First-principles data

At the DFT-r2SCAN level, PtIrNiFe₂ (#99) shows a density of 14.12 g/cm³, an energy above competing phases of 92 meV/atom, a cohesive energy of 5.51 eV/atom and a states at Fermi level of 0.60 per eV per atom. According to DFT-HSE06, WMg₃N₄ (#42) has a theoretical least direct gap of 2.57 eV, a density of 6.27 g/cm³ and an energy above competing phases of 145 meV/atom. According to vdW-DF-cx, TaNbMoC2 (R3m) has a density of states within about 0.2 eV of the Fermi level of 0.511 states/eV per atom. At the r2SCAN+rVV10 level, titanium dioxide (#162) shows an energy of formation of -3.30 eV/atom. Experimentally, TiO2 (phase not stated) has a formation enthalpy of -939.7 kJ/mol, or -3.246 eV/atom (298.15 K). According to DFT-PBEsol, antiperovskite SnSr₃O (#221) has a bulk modulus of 49 GPa. According to DFT-PBE, cesium tetrafluoroborate (#216) has a volume of 20.4 Å³/atom. Experiment gives CsBF4 (Pnma) a volume of 18.12 Å³/atom (diffraction). According to a calculation of effective masses (r2SCAN on HSE06+D3's structure, without spin-orbit coupling), potassium tetrabromopalladate(II) (#123) has a mean hole mass of 3.59 mₑ, a density-of-states mass of the electrons of 1.16 mₑ, an electron mass in the lightest direction of 0.54 mₑ, an electron mass in the heaviest direction of 6.24 mₑ, an electrons' distance to the next band at their edge of 4.94 eV and a density-of-states mass of the holes of 6.90 mₑ. According to r2SCAN+U, CrSrLi₂O₄ (#121) has a density of 3.85 g/cm³ and an energy above competing phases of -5 meV/atom.